cubic RuNi₃Al₄ (space group Im3̄m) by PBEsol => lowest optical phonon at the zone centre (negative if imaginary) 116.4 cm⁻¹, electron-phonon coupling constant λ 0.256, electrons' mean free path at 300 K 9.353 nm
monoclinic Ba₂Cd₂As₃ (space group C2/m), p-type conduction by HSE06+SOC => Seebeck coefficient at 600 K (doping 1e+18 per cm³) 530 μV/K, Seebeck coefficient at 600 K (doping 1e+19 per cm³) 345 μV/K, Seebeck coefficient at 600 K (doping 1e+20 per cm³) 150 μV/K, Seebeck coefficient at 600 K (doping 1e+21 per cm³) 13 μV/K
orthorhombic MgPt₃O₆ (space group Cmmm) by r2SCAN => shear modulus 78 GPa, Young's modulus 209 GPa
Rh2Pt2Zn (space group C2/m) by r2SCAN => states at Fermi level with spin-orbit coupling 0.87 per eV per atom, cohesive energy with spin-orbit coupling 4.68 eV/atom
monoclinic C₁₁H₁₄ClN₃O (space group P2₁) by r2SCAN+rVV10 => mean Bader charge (C) 0.22 e, mean Bader charge (H) 0.24 e, mean Bader charge (O) -1.26 e, mean Bader charge (N) -1.27 e, mean Bader charge (Cl) -0.78 e
tetragonal ZnGeN₂ (space group I4̄2d), negative charge carriers (e⁻) by HSE06+SOC => Seebeck coefficient at 900 K (doping 1e+18 per cm³) -440 μV/K, Seebeck coefficient at 900 K (doping 1e+19 per cm³) -247 μV/K, Seebeck coefficient at 900 K (doping 1e+20 per cm³) -92 μV/K
cotunnite-type BaF₂, Ba monovacancy (V(Ba)), in the growth that favours it most by r2SCAN with HSE06 band edges => formation energy with Fermi level at valence band top (charge +1) 3.13 eV, formation energy with Fermi level at valence band top (charge -1) 3.90 eV, formation energy with Fermi level at valence band top (charge -2) 6.49 eV
BiPdTeO6 (space group P-31c) by r2SCAN => sizes of spin moments (with spin-orbit coupling, Pd) 0.55 μB
filled skutterudite LaFe₄Sb₁₂ by r2SCAN => isotropic shear modulus 62.8 GPa, isotropic Young's modulus 146 GPa, isotropic Poisson's ratio 0.164, elastic constant C11 182 GPa, elastic constant C12 17.5 GPa, elastic constant C13 17.5 GPa; vs experiment: shear modulus 57 GPa (skutterudite, 298 K, 99% dense), Young's modulus 141 GPa (ultrasound and nanoindentation), Poisson's ratio 0.23 (skutterudite, 298 K, 99% dense)
monoclinic Mn₃Ga₂O₈ (space group C2/m) by r2SCAN => formation energy -1.99 eV per atom
Tl-1212 TlBa₂PrCu₂O₇ by r2SCAN => nearest neighbours (Cu–O) 1.95 Å, nearest neighbours (Tl–O) 2.07 Å, nearest neighbours (Pr–O) 2.49 Å, nearest neighbours (Ba–O) 2.58 Å
Nd2Ti2O5S2 (space group I4/mmm), electrons by HSE06 => highest power factor over relaxation time (300 K) 9.5 ×10¹⁰ W/(m K² s), highest power factor over relaxation time (600 K) 19 ×10¹⁰ W/(m K² s), highest power factor over relaxation time (900 K) 28 ×10¹⁰ W/(m K² s)
tetragonal Zn₅S₄Te (space group I4̄) by SevenNet-l3i5 (machine-learned potential) => bulk modulus 63 GPa
rhombohedral In₆GaP₂Sb₅ (space group R3m) by r2SCAN => lattice constant a 4.470 Å, lattice constant c 76.82 Å, density 5.356 g/cm³, mean distance to the nearest neighbour 2.685 Å, shortest distance from Sb to its first shell of neighbours 2.782 Å, longest distance from Sb to its first shell of neighbours 2.843 Å
hexagonal BaSn₃O₄ (space group P6̄2c), p-type conduction by HSE06+SOC => highest power factor over relaxation time (300 K) 8.4 ×10¹⁰ W/(m K² s), highest power factor over relaxation time (600 K) 20 ×10¹⁰ W/(m K² s), highest power factor over relaxation time (900 K) 28 ×10¹⁰ W/(m K² s)
TiIrGe (space group Pnma) by MACE-MPA-0 (machine-learned potential) => shear modulus (Hill average) 53.83 GPa, Young's modulus (Hill average) 147.4 GPa, Poisson's ratio (Hill average) 0.369, longitudinal speed of sound in a polycrystal 4.814 km/s, transverse speed of sound in a polycrystal 2.195 km/s, elastic Debye temperature 295.5 K; vs experiment: Debye temperature 399 K (polycrystal, calorimetric, T^3 term of low-temperature specific heat)
tetragonal HfMoN(001) (space group P4/nmm) by r2SCAN => work function 2.95 eV
orthorhombic LiAgO (space group Cmmm) by PBEsol => formation energy -0.93 eV per atom
trigonal SiC (space group P3m1) by r2SCAN => strongest Raman line 800 cm-1, strongest Raman line percent of area 32, strongest Raman line efficiency 44 ×10⁻⁹ per cm per sr, total Raman efficiency 140 ×10⁻⁹ per cm per sr, mean electronic permittivity 6.58; vs experiment: SiC (α): electronic permittivity 6.7 (from n squared)
monoclinic Sc₂Al₃Si₂ (space group C2/m) by r2SCAN => states at the Fermi level per eV per atom of its element (Sc 3d) 0.50, states at the Fermi level per eV per atom of its element (Al 3p) 0.15, states at the Fermi level per eV per atom of its element (Si 3p) 0.14
rhombohedral CuSiAsS (space group R3m) by r2SCAN => energy above hull 0.0 meV/atom, cohesive energy 3.95 eV/atom, density 4.34 g/cm³
tetragonal Cu₄Ge (space group I4/m) by HSE06 => computed band gap 0.00 eV
rhombohedral RbReF₆ (space group R3̄m) by r2SCAN => effective density of valence states at 300 K 8.6e+20 per cm³, distance to the next valence band of its spin 0.00 eV
hexagonal SrGa₂ (space group P6₃/mmc) by HSE06 => density of states within about 0.4 eV of the Fermi level 0.163 states/eV per atom, highest zone-centre vibration of the computed cell 199.3 cm⁻¹
MnRh7 (space group Fm-3m) by r2SCAN => largest spin moment within a sphere 3.84 μB
trigonal La₂AgIn₃ (space group P3m1) by HISS => lowest optical phonon at the zone centre (negative if imaginary) 74.99 cm⁻¹
Ni3CuAl2 (space group P4/mmm), neutral Ni-on-Cu antisite, 24-atom cell, from the pure elements by LDA (remark: doubtful: it includes the strain energy of another functional's geometry) => formation energy 0.16 eV
tetragonal Y₂SeO₆ (space group I4̄2m) by PET-MAD-S 1.6 (machine-learned potential) => volume 13.5 Å³ per atom
monoclinic Li₂CuFeO₄ (space group P2/m) by HSE06 => computed least direct gap 2.02 eV
hexagonal NaMg₁₅Hf₁₅VB₆₄ (space group P6/mmm) by r2SCAN (remark: the magnetic order is undecided) => largest atomic moment 0.75 μB, magnetisation 0.01 T, size of the spin polarisation at Fermi level 0.00 %
Ta₃N₅(001) grown on MoO₃(100) by r2SCAN+rVV10 with HSE06 band edges => valence offset (film less substrate) 2.57 eV, conduction offset (film less substrate) 1.61 eV
orthorhombic LaOS(100) (space group Cmce) by r2SCAN => surface energy 0.67 J/m²